an optimally tuned hybrid with spin-orbit coupling run on TiGeO₄ in Cmmm, no. 65 finished: calculated band gap = 3.4 eV
revPBE0 run on ordered In₀.₅Ga₀.₅P in P3m1, no. 156 finished: calculated band gap = 2.1 eV [expt.: In0.5Ga0.5P (alloy, F-43m): band gap = 1.9 eV (295 K)]
HSE12+SOC run on Ga₂ZnAuLa in I4̄m2, no. 119 finished: calculated band gap = 0.0 eV
r2SCAN run on AlAu₂Ca₈ in C2/m, no. 12 finished: calculated band gap = 0.0 eV
HSE06 run on Cd5HgS3Te3 in Cm, -1.6% biaxial strain in the (001) plane finished: calculated band gap = 1.1 eV
PBEsol+SOC run on Co₄Si in I4/m, no. 87, uniaxial [001] strain of -1.5% finished: calculated band gap = 0.0 eV
LDA run on Ir₄Ta₂ScYSb₂P₂ in Pm, no. 6 finished: calculated band gap = 0.5 eV
HISS run on ordered ZrS₀.₂Se₁.₈ in P3m1, no. 156, pressurized to 4.5 GPa finished: calculated band gap = 0.7 eV
r2SCAN run on V₂Ag₂O₇ in C2/m, no. 12 finished: calculated band gap = 0.2 eV
HSE06 run on Ir₂CaSrN₂ in P4̄m2, no. 115 finished: calculated band gap = 0.0 eV
r2SCAN run on Pt₂Mg₄GeSi in P6̄m2, no. 187 finished: calculated band gap = 0.0 eV
r2SCAN+rVV10 run on BiInSr₂N in P4/mmm, no. 123 finished: calculated band gap = 0.0 eV
r2SCAN run on AuCu₆Pt in Fm3̄m, no. 225 finished: calculated band gap = 0.0 eV
HSE06 run on GaBa₄Br₃ in P2/c, no. 13 finished: calculated band gap = 0.0 eV
rSCAN run on K₂TeBr₄I₂ in I4/m, no. 87, (001) in-plane biaxial strain of +1.5% finished: calculated band gap = 2.0 eV
HISS run on Cu₂GeSSe₂ in Cmc2₁, no. 36 finished: calculated band gap = 1.7 eV
HSE06 run on AlAuBe₂O₄ in P3̄m1, no. 164 finished: calculated band gap = 2.2 eV
GW (G0W0@HSE06) run on BeZnSeTe in Pmm2, -3% biaxial strain in the (010) plane finished: calculated band gap = 2.3 eV
HSE06 run on Sr3PbSe4 in Cmmm finished: calculated band gap = 3.0 eV
HSE06 run on YAsS in Pnma, no. 62 finished: calculated band gap = 0.0 eV
HSE06 run on In₂TeMoO₈ in Cmmm, no. 65, (100) slab, slab thickness = 10.1 Å finished: calculated band gap = 0.0 eV
r2SCAN+rVV10 run on Ca₄LiNaSb₂O₂ in I4/mmm, no. 139 finished: calculated band gap = 0.8 eV
PBEsol run on GaIr₂Sc in Fm3̄m, no. 225, (110) in-plane biaxial strain of -1% finished: calculated band gap = 0.0 eV
SOGGA run on Al₃InN₂As₂ in P3m1, no. 156 finished: calculated band gap = 0.0 eV
HSE06 run on Re₂Nb₂Se₅Te₃ in P3m1, no. 156 finished: calculated band gap = 0.0 eV
HSE06 run on TaSrO₂N in Pmc2₁, no. 26 finished: calculated band gap = 2.3 eV [expt.: TaSrO2N (perovskite, I4/mcm): optical gap = 2.1 eV (powder, from absorption onset wavelength, diffuse reflectance)]
PBEsol run on K2BeO2 in I4/mmm finished: calculated band gap = 2.8 eV
HSE06 run on ordered In₀.₈Al₀.₂N in Imm2, no. 44 finished: calculated band gap = 1.1 eV
HSE06 run on CuIrTi in Cmcm, no. 63 finished: calculated band gap = 0.0 eV
HSE06 run on Cr₄MgCu₂S₈ in R3̄m, no. 166 finished: calculated band gap = 1.0 eV
HSE06 run on Ni8Pt2Ge in C2/m finished: calculated band gap = 0.0 eV
HSE06 run on KVO(PO4) in P212121 finished: calculated band gap = 4.5 eV